Calculated properties

| formula | symmetry | case | theory | volume per atom [Å3/atom] | lab value |
|---|---|---|---|---|---|
| magnesium orthosilicate | Cmc2_1 | P = 15 GPa | r2SCAN meta-GGA | 8.1 | Mg2SiO4 (Pnma) at ambient pressure: volume = 10.34 Å³/atom (diffraction) |